Simulation summary

formula, symmetry, functional, remark, result, experiment
Na3Np3ZrS8, R-3m, r²SCAN, -, energy above hull 13 meV/atom; cohesive energy 4.96 eV/atom; density 5.03 g/cm³; formation energy with spin-orbit coupling -1.847 eV/atom, -
monoclinic Rb2LaNpS4, "P2/m, No. 10", r²SCAN+rVV10, -, energy above hull 1 meV/atom; cohesive energy 4.94 eV/atom; density 4.74 g/cm³; formation energy with spin-orbit coupling -2.009 eV/atom, -
cubic AuAl5S8, "F-43m, No. 216", r²SCAN, -, energy above hull 51 meV/atom; cohesive energy 4.30 eV/atom; density 3.79 g/cm³; formation energy with spin-orbit coupling -1.083 eV/atom, -
rhombohedral Sr3(AsO4)2, "R-3m, No. 166", r²SCAN, -, energy above hull 0.0 meV/atom; cohesive energy 5.12 eV/atom; density 4.96 g/cm³, -
monoclinic Al2SnBr8, "C2/m, No. 12", r²SCAN+rVV10, -, energy above hull 18 meV/atom; cohesive energy 3.20 eV/atom; density 3.65 g/cm³; formation energy with spin-orbit coupling -1.117 eV/atom, -
monoclinic ScTa(PO4)2(SO4), "Cc, No. 9", r²SCAN, -, energy above hull 17 meV/atom; cohesive energy 5.86 eV/atom; density 3.43 g/cm³; formation energy with spin-orbit coupling -2.573 eV/atom, -
BaGa2Se4, Cccm, r²SCAN+rVV10, -, energy above hull 0.0 meV/atom; cohesive energy 4.00 eV/atom; density 4.91 g/cm³, "density = 4.78 g/cm³ (SrAl2Se4 type, directly measured density)"
triclinic In2USnCl8, "P-1, No. 2", r²SCAN+rVV10, -, energy above hull 85 meV/atom; cohesive energy 3.62 eV/atom; density 3.98 g/cm³; formation energy with spin-orbit coupling -1.511 eV/atom, -
C15H12CuIN2O, P-1, r²SCAN+rVV10, -, energy above hull 209 meV/atom; cohesive energy 5.12 eV/atom; density 2.03 g/cm³; formation energy with spin-orbit coupling -0.061 eV/atom, -
trigonal Pa2GeSbH2, "P-3m1, No. 164", r²SCAN, -, energy above hull 0.0 meV/atom; cohesive energy 4.58 eV/atom; density 10.05 g/cm³; formation energy with spin-orbit coupling -0.635 eV/atom, -
monoclinic NaPb2ScCl8, "P2/m, No. 10", r²SCAN+rVV10, -, energy above hull 53 meV/atom; cohesive energy 3.71 eV/atom; density 3.79 g/cm³; formation energy with spin-orbit coupling -1.823 eV/atom, -
monoclinic RbLiCd2Cl6, "C2/c, No. 15", r²SCAN+rVV10, -, energy above hull 107 meV/atom; cohesive energy 2.96 eV/atom; density 3.00 g/cm³, -
monoclinic KCa2AcTe4, "P2/m, No. 10", r²SCAN+rVV10, -, energy above hull 44 meV/atom; cohesive energy 4.20 eV/atom; density 5.00 g/cm³; formation energy with spin-orbit coupling -1.791 eV/atom, -
YCu4Co3O12, Im-3, r²SCAN+U, "One compound that might be among its lowest competing phases, Cu5Co19O32 (structure by analogy, space group R3m, with 56 atoms in its primitive cell), went uncalculated, so the energy above the hull may be too low", energy above hull 86 meV/atom, -
monoclinic CePu2I6, "C2/m, No. 12", r²SCAN+rVV10, "One compound that might be among its lowest competing phases, CePu3I8 (from Alexandria, space group C2/m, with 12 atoms in its primitive cell), went uncalculated, so the energy above the hull may be too low", energy above hull 37 meV/atom, -
tetragonal LiClO2, "P42/ncm, No. 138", r²SCAN+rVV10, -, energy above hull 251 meV/atom; cohesive energy 3.00 eV/atom; density 2.26 g/cm³, -
tetragonal C16H16, "P-4n2, No. 118", r²SCAN+rVV10, -, energy above hull 155 meV/atom; cohesive energy 5.03 eV/atom; density 1.32 g/cm³, -
Li2MnHfO4, I-4m2, r²SCAN+U, -, energy above hull 21 meV/atom; density 6.21 g/cm³; formation energy with spin-orbit coupling -2.780 eV/atom, -
monoclinic BaSn2O3, "C2/m, No. 12", r²SCAN+rVV10, -, energy above hull 145 meV/atom; cohesive energy 4.94 eV/atom; density 5.98 g/cm³; formation energy with spin-orbit coupling -1.981 eV/atom, -
monoclinic Ca2EuSbO6, "Pc, No. 7", r²SCAN, -, energy above hull 2 meV/atom; cohesive energy 5.34 eV/atom; density 5.63 g/cm³; formation energy with spin-orbit coupling -2.753 eV/atom, -
monoclinic KAgS2, "C2/c, No. 15", r²SCAN+rVV10, -, energy above hull 101 meV/atom; cohesive energy 3.12 eV/atom; density 3.38 g/cm³, -
MgFe(CO3)2, P-1, r²SCAN+U, -, energy above hull 0.0 meV/atom; density 3.49 g/cm³, "MgFe(CO3)2 (pistomesite, R-3c): density = 3.5 g/cm³"
tetragonal Cs3Sn2Cl7, "I4/mmm, No. 139", r²SCAN+rVV10, -, energy above hull 26 meV/atom; cohesive energy 3.34 eV/atom; density 3.45 g/cm³; formation energy with spin-orbit coupling -1.795 eV/atom, -
trigonal NaMnNpBr6, "P-31c, No. 163", r²SCAN+U+rVV10, -, energy above hull 49 meV/atom; density 4.74 g/cm³; formation energy with spin-orbit coupling -1.605 eV/atom, -
monoclinic Rb2Li2HfO4, "C2/m, No. 12", r²SCAN, -, energy above hull 24 meV/atom; cohesive energy 4.93 eV/atom; density 5.75 g/cm³; formation energy with spin-orbit coupling -2.442 eV/atom, -
monoclinic Li2NiMn(PO4)2, "P21/m, No. 11", r²SCAN+U, -, energy above hull 4 meV/atom; density 3.66 g/cm³, -
orthorhombic Rb2CuBr2Cl2, "Cmce, No. 64", r²SCAN+U+rVV10, -, energy above hull 0.0 meV/atom; density 3.74 g/cm³, -
trigonal RuVCl6, "P31m, No. 157", r²SCAN+U+rVV10, -, energy above hull 13 meV/atom; density 3.26 g/cm³, -
orthorhombic Rb4NpPu3O12, "Immm, No. 71", r²SCAN, -, energy above hull 49 meV/atom; cohesive energy 5.39 eV/atom; density 7.71 g/cm³; formation energy with spin-orbit coupling -2.886 eV/atom, -
tetragonal GaGe4V20S40, "I-4, No. 82", r²SCAN, -, energy above hull 3 meV/atom; cohesive energy 4.60 eV/atom; density 3.79 g/cm³, -
tetragonal Sr8P5I, "I-4, No. 82", r²SCAN+rVV10, -, energy above hull 0.0 meV/atom; cohesive energy 3.88 eV/atom; density 3.99 g/cm³; formation energy with spin-orbit coupling -1.397 eV/atom, -
triclinic PuSe2IBr, "P-1, No. 2", r²SCAN+rVV10, -, energy above hull 28 meV/atom; cohesive energy 3.61 eV/atom; density 6.17 g/cm³; formation energy with spin-orbit coupling -1.201 eV/atom, -